{"compound": "erbium manganite", "space_group": "Pnma", "method": "r2SCAN", "volume [Å³/atom]": 11.0, "measured": "ErMnO3 (P63cm): volume = 12.32 Å³/atom (293 K, diffraction)"}
{"compound": "CrB-type strontium monosilicide", "method": "r2SCAN", "highest phonon energy [meV]": 43}
{"compound": "Sr15Cu8PdO24", "space_group": "C2", "method": "HSE06", "density [g/cm³]": 5.59, "energy above competing phases [meV/atom]": 53}
{"compound": "SrCaMgP2", "space_group": "Cmc21", "method": "r2SCAN+rVV10 and r2SCAN", "remark": "signs depend on the cell's orientation", "piezoelectric strain coefficient (d15) [pC/N]": 1.1, "piezoelectric strain coefficient (d24) [pC/N]": 6.5, "piezoelectric strain coefficient (d31) [pC/N]": -0.1, "piezoelectric strain coefficient (d32) [pC/N]": 14.0, "piezoelectric strain coefficient (d33) [pC/N]": -23.0}